Computed values

rhombohedral V-W-Sn compound V3W3Sn2 (R32) / r²SCAN / density of states at the Fermi energy 0.44 per eV per atom
amorphous Sb56Te44 / r²SCAN+rVV10 (remark: a learned potential made the glass) / harmonic heat capacity at 500 K 0.199 J g⁻¹ K⁻¹ / harmonic heat capacity at 600 K 0.200 J g⁻¹ K⁻¹
orthorhombic Ti-Co-Pd compound Ti5CoPd4 (Pmm2) / r²SCAN + spin-orbit coupling / μ_orb of Co (spins ∥ c) 0.049 μ_B / Co orbital moment for magnetization along the b axis 0.051 μ_B
orthorhombic Tl2BiSbS4 (Imma) / r²SCAN+rVV10 / electronic density of states N(EF) with SO coupling 0.02 per eV per atom
monoclinic La-Mg-Pd-Al compound La2Mg3Pd2Al (Cm) / r²SCAN / absorption cross section per particle volume (C_abs/V) for a small sphere immersed in water, 400 to 700 nm 19 μm²/μm³ / absorption cross section per particle volume (C_abs/V) for a small sphere immersed in water, 700 to 1350 nm 5.3 μm²/μm³
orthorhombic YCuGeTe3 (Pnma) / r²SCAN+rVV10 / computed Eg^dir (with SOC) 0.64 eV
orthorhombic sodium chromate (Cmcm), electrons in the conduction band / HSE06 + spin-orbit coupling / thermoelectric power (TEP) at room temperature with doping of 1e+18 per cubic centimetre -714 μV/K / thermoelectric power (TEP) at room temperature with doping of 1e+19 per cubic centimetre -516 μV/K / thermoelectric power (TEP) at room temperature with doping of 1e+20 per cubic centimetre -320 μV/K / thermoelectric power (TEP) at room temperature with doping of 1e+21 per cubic centimetre -142 μV/K
Y3In3HfSe8 (R-3m) / r²SCAN + spin-orbit coupling (remark: The undoped crystal's own electrons and holes change the coefficient by 10 μV/K or more up to 10¹⁸ per cm³ at 600 K and up to 10¹⁹ at 900 K, and the second set's often at heavier doping and lower temperature too. Those values hang on the gap, and on giving electrons and holes the same relaxation time. r2SCAN usually makes a gap too narrow. HSE06 gives these bands a gap of 0.60 eV) / intrinsic conductivity normalised by the relaxation time τ at room temperature 0.0029 ×10¹⁸ per Ω m s / intrinsic conductivity normalised by the relaxation time τ at 600 K 0.18 ×10¹⁸ per Ω m s / intrinsic conductivity normalised by the relaxation time τ at 900 K 0.85 ×10¹⁸ per Ω m s
trigonal YSc3C2Te2 (P3m1) / r²SCAN / R(450 nm) 30 % / R(550 nm) 40 % / R(633 nm) 38 % / R(650 nm) 38 %
orthorhombic lanthanum cuprate, Pb substitutional on La, sublattice concentration 1/8 / HSE / DOS within ~0.4 eV of EF 0.111 states/eV per atom
rhombohedral lead sesquioxide (R-3) / LDA (remark: doubtful: it relaxed to a cell whose proportions differ from the given one's by over 8%) / average volume per atom 16.1 Å3/atom; vs measured: Pb2O3 (P21/c): volume = 15.28 Å³/atom (diffraction)
tetragonal Ag-Zn-In compound Ag12Zn3In (P4/mmm) / r²SCAN / In 5p PDOS per atom integrated over occupied states 2.7 / centroid of the occupied In 5p PDOS (EF = 0) -3.37 eV
Cu2TiGa (Fm-3m) / r²SCAN / Im ε_inter at ħω = 0.5 eV 3.3 / Im ε_inter at ħω = 0.75 eV 11 / Im ε_inter at ħω = 1 eV 17 / Im ε_inter at ħω = 1.25 eV 17 / Im ε_inter at ħω = 1.5 eV 19 / Im ε_inter at ħω = 2 eV 11
tetragonal manganese mononitride (I4/mmm) / MACE-MPA-0 (machine-learned potential) / average volume per atom 9.1 Å3/atom
tetragonal potassium thallium indium telluride KTlIn2Te4 (I422), temperature: 300 / r²SCAN+rVV10 / r2SCAN-BTE phonon thermal conductivity at room temperature, maximised over all directions 1.15 W/m-K / direction-averaged phonon thermal conductivity of the isotopically pure crystal at room temperature from the Boltzmann transport equation with r2SCAN 0.64 W/m-K / r2SCAN BTE 4ph share of heat-carrying phonon scattering at room temperature 23.9 % / mean free path above which phonons carry half of the heat at room temperature (Boltzmann transport, r²SCAN) 8.8 nm / r2SCAN phonon thermal conductivity in the a direction at room temperature from Boltzmann transport theory 0.37 W/m-K / lattice thermal conductivity along the b axis at room temperature (BTE, r2SCAN) 0.37 W/m-K
SrGa2Si2O8 (P21/c), N on O's site, site 4e at 0.27 0.64 0.01 / r²SCAN with HSE06 band edges / number of unpaired spins in charge state +2 1 / number of unpaired spins in charge state +1 0.00 / number of unpaired spins in charge state 0 1 / number of unpaired spins in charge state -1 0.00